Simulation summary

Calculations on Mg₄Rh₃Pd (space group I4/mmm) with DFT (r2SCAN) yield a real part of the dielectric function at 633 nm of -7.6 and an imaginary dielectric function ε2(633 nm) of 16. With DFT (r2SCAN), we obtain for the Mössbauer hyperfine parameters of 151Eu in europium orthotantalate (space group P2/c) a δIS (Eu, rel. to EuF₃) of 1.7 mm/s. Calculations on a neutral tin vacancy in Sr₂SnSb₂ (space group P4/mbm) (30 atoms per supercell) with DFT (r2SCAN) yield an avg. 1NN radial relaxation around the defect (+ outward, − inward) of -0.038 angstrom and a largest displacement of a host atom of 0.222 angstrom. With an estimate of Ce³⁺'s light (r²SCAN+U ΔSCF and a learned potential's force constants), we obtain for Gd₃Si₂O₈Br (space group Ima2) an estimated Ce³⁺ Stokes shift of 0.38 eV and an estimated FWHM of each of the two Ce³⁺ emission bands at 300 K of 262 meV.